{"compound": "WBe12", "space_group": "I4/mmm", "method": "r2SCAN meta-GGA", "E_above_hull [meV per atom]": 0.0, "cohesive energy [eV atom⁻¹]": 4.23, "DOS(E_F) [per eV per atom]": 0.09, "bare Sommerfeld coefficient [mJ/(mol K²)]": 2.9, "density ρ [g/cm^3]": 4.47, "formation energy with SOC [eV atom⁻¹]": -0.101}
{"compound": "MnPtF6", "space_group": "R-3", "method": "r2SCAN+U", "vibrational contribution to the entropy at 50 K [J/(mol K)]": 19.2, "vibrational contribution to the entropy at 100 K [J/(mol K)]": 60.0, "vibrational contribution to the entropy at 200 K [J/(mol K)]": 137.6, "vibrational contribution to the entropy at 298 K [J/(mol K)]": 198.4, "vibrational contribution to the entropy at 600 K [J/(mol K)]": 324.0, "vibrational contribution to the entropy at 1000 K [J/(mol K)]": 422.4}
{"compound": "CdZn2O3", "space_group": "Cmc21", "method": "a learned potential, harmonic, at constant volume, without any electrons' part, on a structure that the potential relaxed and DFT didn't", "harmonic heat capacity at 298 K by a learned potential [J/(mol K)]": 120.6}
{"compound": "Tb2Pd2Sn", "space_group": "P4/mbm", "method": "r2SCAN meta-GGA", "remark": "4f levels left out", "E_above_hull [meV per atom]": 0.0, "DOS(E_F) [per eV per atom]": 0.50, "bare Sommerfeld coefficient [mJ/(mol K²)]": 5.95, "density ρ [g/cm^3]": 9.84, "formation energy with SOC [eV atom⁻¹]": -0.986}
{"compound": "Sc3Se5", "space_group": "P-1", "method": "PET-MAD, harmonic, at constant volume, on a structure that the potential relaxed and DFT didn't", "harmonic heat capacity at 298 K by a learned potential [J/(mol K)]": 188.8}
{"compound": "AlVW", "space_group": "P3m1", "method": "PBEsol+DMFT", "Sommerfeld constant [mJ/(mol K²)]": 3.030}
{"compound": "FeNi", "space_group": "C2/m", "method": "r2SCAN meta-GGA", "E_above_hull [meV per atom]": 80, "cohesive energy [eV atom⁻¹]": 4.68, "DOS(E_F) [per eV per atom]": 0.74, "bare Sommerfeld coefficient [mJ/(mol K²)]": 3.48, "density ρ [g/cm^3]": 8.46, "measured": "FeNi (tetrataenite, P4/mmm): density 8.28 g/cm³"}
{"compound": "MoCr2MnAl2", "space_group": "P4mm", "method": "r2SCAN meta-GGA", "E_above_hull [meV per atom]": 96, "cohesive energy [eV atom⁻¹]": 3.96, "DOS(E_F) [per eV per atom]": 0.46, "bare Sommerfeld coefficient [mJ/(mol K²)]": 6.48, "density ρ [g/cm^3]": 6.12}
{"compound": "Ca2VO4", "space_group": "I4/mmm", "method": "PBEsol+DMFT", "Sommerfeld constant [mJ/(mol K²)]": 28.035}
{"compound": "Pd5Ag7", "space_group": "C2/m", "method": "r2SCAN meta-GGA", "E_above_hull [meV per atom]": 8, "cohesive energy [eV atom⁻¹]": 3.45, "DOS(E_F) [per eV per atom]": 0.29, "bare Sommerfeld coefficient [mJ/(mol K²)]": 8.0, "density ρ [g/cm^3]": 11}
{"compound": "MgWAg2", "space_group": "P4/nmm", "method": "PET-MAD, harmonic, on a structure that the potential relaxed and DFT didn't", "upper-to-lower edge frequency ratio of the lowest phonon band gap (machine-learning potential, 1 if no gap)": 1, "zero-point vibrational energy (ZPVE) from a machine-learning interatomic potential [meV per atom]": 26.1, "vibrational entropy at 298 K by a learned potential [J/(mol K)]": 153.6}
{"compound": "Pd2Ga2Al", "space_group": "P-3m1", "method": "r2SCAN meta-GGA", "E_above_hull [meV per atom]": 11, "cohesive energy [eV atom⁻¹]": 4.13, "DOS(E_F) [per eV per atom]": 0.23, "bare Sommerfeld coefficient [mJ/(mol K²)]": 2.75, "density ρ [g/cm^3]": 7.86}
{"compound": "Ti5Pt4Zn", "space_group": "P4/mmm", "method": "r2SCAN meta-GGA", "E_above_hull [meV per atom]": 46, "cohesive energy [eV atom⁻¹]": 5.60, "DOS(E_F) [per eV per atom]": 0.54, "bare Sommerfeld coefficient [mJ/(mol K²)]": 12.8, "density ρ [g/cm^3]": 11.71, "formation energy with SOC [eV atom⁻¹]": -0.831}
{"compound": "AlWTiHf2N5", "space_group": "Imm2", "method": "PBEsol+DMFT", "Sommerfeld constant [mJ/(mol K²)]": 8.56}
{"compound": "Mn6Ni16Si7", "space_group": "Fm-3m", "method": "r2SCAN meta-GGA", "vibrational contribution to the entropy at 50 K [J/(mol K)]": 35, "vibrational contribution to the entropy at 100 K [J/(mol K)]": 188, "vibrational contribution to the entropy at 200 K [J/(mol K)]": 510, "vibrational contribution to the entropy at 298 K [J/(mol K)]": 754, "vibrational contribution to the entropy at 600 K [J/(mol K)]": 1230, "vibrational contribution to the entropy at 1000 K [J/(mol K)]": 1592}
{"compound": "Hf4PdZn", "space_group": "Cmmm", "method": "PBEsol+DMFT", "Sommerfeld constant [mJ/(mol K²)]": 4.776}
{"compound": "Ti2Fe4Ga3", "space_group": "P-3m1", "method": "r2SCAN meta-GGA", "E_above_hull [meV per atom]": 101, "cohesive energy [eV atom⁻¹]": 4.26, "DOS(E_F) [per eV per atom]": 0.51, "bare Sommerfeld coefficient [mJ/(mol K²)]": 10.71, "density ρ [g/cm^3]": 7.43}
{"compound": "ZnCN2 (zinc cyanamide)", "space_group": "I-42d", "method": "r2SCAN, quasi-harmonic to first order, at constant pressure, with the electrons' part, if any", "C_p(300 K) from r2SCAN [J/(mol K)]": 66.0}
{"compound": "SnSO4 (stannous sulfate)", "space_group": "P-1", "method": "r2SCAN+rVV10", "vibrational contribution to the entropy at 50 K [J/(mol K)]": 19.8, "vibrational contribution to the entropy at 100 K [J/(mol K)]": 50.4, "vibrational contribution to the entropy at 200 K [J/(mol K)]": 99.0, "vibrational contribution to the entropy at 298 K [J/(mol K)]": 135.6, "vibrational contribution to the entropy at 600 K [J/(mol K)]": 217.2, "vibrational contribution to the entropy at 1000 K [J/(mol K)]": 286.8, "measured": "SnSO4 (Pnma): standard entropy 33.12 cal/(mol K) (298 K)"}
{"compound": "CaPdAs2", "space_group": "Cmcm", "method": "r2SCAN meta-GGA", "E_above_hull [meV per atom]": 62, "cohesive energy [eV atom⁻¹]": 3.78, "DOS(E_F) [per eV per atom]": 0.17, "bare Sommerfeld coefficient [mJ/(mol K²)]": 1.60, "density ρ [g/cm^3]": 5.83}
{"compound": "La2Mn2C3", "space_group": "C2/m", "method": "r2SCAN meta-GGA", "E_above_hull [meV per atom]": 91, "cohesive energy [eV atom⁻¹]": 5.51, "DOS(E_F) [per eV per atom]": 0.44, "bare Sommerfeld coefficient [mJ/(mol K²)]": 7.21, "density ρ [g/cm^3]": 6.87}
{"compound": "amorphous Si72Ca17Y11 oxynitride with 39% N", "method": "r2SCAN+rVV10", "remark": "a learned potential made the glass", "phonon entropy S_ph (T = 300 K) [k_B per atom]": 1.71, "zero-point energy [meV per atom]": 96.1}
{"compound": "YNiRh2Ga4", "space_group": "R-3m", "method": "r2SCAN meta-GGA", "E_above_hull [meV per atom]": 82, "cohesive energy [eV atom⁻¹]": 4.53, "DOS(E_F) [per eV per atom]": 0.47, "bare Sommerfeld coefficient [mJ/(mol K²)]": 8.88, "density ρ [g/cm^3]": 8.22}
{"compound": "Sr6MgAg5", "space_group": "Immm", "method": "r2SCAN meta-GGA", "E_above_hull [meV per atom]": 74, "cohesive energy [eV atom⁻¹]": 2.42, "DOS(E_F) [per eV per atom]": 0.91, "bare Sommerfeld coefficient [mJ/(mol K²)]": 25.7, "density ρ [g/cm^3]": 4.92}
{"compound": "MgSO4 (magnesium sulfate)", "space_group": "Pnma", "method": "r2SCAN meta-GGA", "vibrational contribution to the entropy at 50 K [J/(mol K)]": 4.2, "vibrational contribution to the entropy at 100 K [J/(mol K)]": 20.4, "vibrational contribution to the entropy at 200 K [J/(mol K)]": 57.6, "vibrational contribution to the entropy at 298 K [J/(mol K)]": 91.2, "vibrational contribution to the entropy at 600 K [J/(mol K)]": 169.8, "vibrational contribution to the entropy at 1000 K [J/(mol K)]": 238.2, "measured": "standard entropy 91.62 J/(mol K) (298.15 K, critical compilation of calorimetric data)"}
{"compound": "RuZn3", "space_group": "Pm-3m", "method": "r2SCAN meta-GGA", "E_above_hull [meV per atom]": 0.0, "cohesive energy [eV atom⁻¹]": 2.85, "DOS(E_F) [per eV per atom]": 0.33, "bare Sommerfeld coefficient [mJ/(mol K²)]": 3.12, "density ρ [g/cm^3]": 9.24}
{"compound": "Sc2InSe4", "space_group": "Cmcm", "method": "r2SCAN meta-GGA", "constant-volume heat capacity at 50 K [J/(mol K)]": 67.2, "constant-volume heat capacity at 100 K [J/(mol K)]": 124.6, "constant-volume heat capacity at 200 K [J/(mol K)]": 158.9, "constant-volume heat capacity at 298 K [J/(mol K)]": 167.3, "constant-volume heat capacity at 600 K [J/(mol K)]": 172.9, "constant-volume heat capacity at 1000 K [J/(mol K)]": 173.6}
{"compound": "amorphous Nb60Ti19Hf13Zr8 oxide", "method": "r2SCAN+rVV10", "remark": "a learned potential made the glass", "phonon entropy S_ph (T = 300 K) [k_B per atom]": 2.27, "zero-point energy [meV per atom]": 71.8}
{"compound": "Na2MnSiO4 (sodium manganese silicate)", "space_group": "Pc", "method": "r2SCAN+U", "vibrational contribution to the entropy at 50 K [J/(mol K)]": 11.2, "vibrational contribution to the entropy at 100 K [J/(mol K)]": 41.6, "vibrational contribution to the entropy at 200 K [J/(mol K)]": 106.4, "vibrational contribution to the entropy at 298 K [J/(mol K)]": 160.0, "vibrational contribution to the entropy at 600 K [J/(mol K)]": 276.8, "vibrational contribution to the entropy at 1000 K [J/(mol K)]": 372.8}
{"compound": "bixbyite indium(III) oxide (In2O3)", "method": "r2SCAN meta-GGA", "vibrational contribution to the entropy at 50 K [J/(mol K)]": 6.0, "vibrational contribution to the entropy at 100 K [J/(mol K)]": 24.5, "vibrational contribution to the entropy at 200 K [J/(mol K)]": 66.0, "vibrational contribution to the entropy at 298 K [J/(mol K)]": 102.0, "vibrational contribution to the entropy at 600 K [J/(mol K)]": 179.0, "vibrational contribution to the entropy at 1000 K [J/(mol K)]": 240.0, "measured": "standard entropy 104 J/(mol K) (cubic)"}
{"compound": "Ca2Co3Ag", "space_group": "R-3m", "method": "PBEsol+DMFT", "Sommerfeld constant [mJ/(mol K²)]": 120.00}
{"compound": "amorphous Sb–Te–Se (20 at.% Sb, 20 at.% Te and 60 at.% Se)", "method": "r2SCAN+rVV10", "remark": "a learned potential made the glass", "phonon entropy S_ph (T = 300 K) [k_B per atom]": 5.59, "zero-point energy [meV per atom]": 20.7}